Values from experiment

| formula | volume of the conventional unit cell, experimental |
|---|---|
| MgCr2O4 (cubic spinel, Fd-3m, Z = 8, 300 K, synchrotron X-ray powder diffraction) | 579 Å³, or 10.34 Å³ per atom |
| Ti2GaN (P63/mmc, Z = 2) | 103.7 Å³, or 12.96 Å³ per atom |
| Cs2CaH4 (I4/mmm, Z = 2, diffraction) | 328.1 Å³, or 23.44 Å³ per atom |
| PtSb2 (Pa-3, 12 atoms per cell, powder X-ray diffraction with silicon standard) | 265.8 Å³, or 22.15 Å³ per atom |
| Ba7Nb4MoO20 (7H polytype, P-3m1, 32 atoms per cell, 298 K, hydrated, X-ray powder diffraction) | 492.7 Å³, or 15.40 Å³ per atom |
| Gd2Zr2O7 (pyrochlore, Fd-3m, Z = 8) | 1168 Å³, or 13.28 Å³ per atom |
| HgAl2S4 (defect chalcopyrite, I-4, 14 atoms per cell, 298 K) | 309 Å³, or 22.07 Å³ per atom |
| CaWO4 (I41/a, 24 atoms per cell, 298 K, diffraction) | 313.1 Å³, or 13.04 Å³ per atom |
| H3C3NO (Pca21, Z = 8, 293 K, diffraction) | 612.8 Å³, or 9.58 Å³ per atom |
| AsPd3Pb2 (Cmc21, 24 atoms per cell, diffraction) | 472.5 Å³, or 19.69 Å³ per atom |
| Bi2PdO4 (tetragonal P4/ncc, P4/ncc, 28 atoms per cell, powder, 298 K, synchrotron XRD) | 439.5 Å³, or 15.69 Å³ per atom |
| K7CaGd2B15O30 (R32, hexagonal axes, Z = 3, 296 K, diffraction) | 2302 Å³, or 13.95 Å³ per atom |
| H2O (R-3, hexagonal axes, 108 atoms per cell, diffraction) | 912.8 Å³, or 8.45 Å³ per atom |
| SbH12C2N6F5 (C2/m, Z = 4, 295 K, diffraction) | 1119 Å³, or 10.76 Å³ per atom |
| Sn (α, diamond, Fd-3m, 8 atoms per cell, below 13 C) | 273.3 Å³, or 34.16 Å³ per atom |
| Tb (Im-3m, 2 atoms per cell, diffraction) | 64.96 Å³, or 32.48 Å³ per atom |
| IrGe4 (hexagonal, P3121, 15 atoms per cell) | 260.4 Å³, or 17.36 Å³ per atom |
| Cs2LiIrC6N6 (Fm-3m, 64 atoms per cell, diffraction) | 1232 Å³, or 19.25 Å³ per atom |
| K2NiF4 (K2NiF4 type, I4/mmm, Z = 2) | 210.8 Å³, or 15.06 Å³ per atom |
| ZrRh3 (Pm-3m, Z = 1) | 60.56 Å³, or 15.14 Å³ per atom |
| CaF2 (Pnma, Z = 4, single crystal, single-crystal X-ray diffraction) | 152.7 Å³, or 12.73 Å³ per atom |
| CdF2 (cF12, Fm-3m, 12 atoms per cell) | 156.6 Å³, or 13.05 Å³ per atom |
| InBr (Cmcm, Z = 4, diffraction) | 261.4 Å³, or 32.67 Å³ per atom |
| NaBrO3 (P213, Z = 4, diffraction) | 303.5 Å³, or 15.17 Å³ per atom |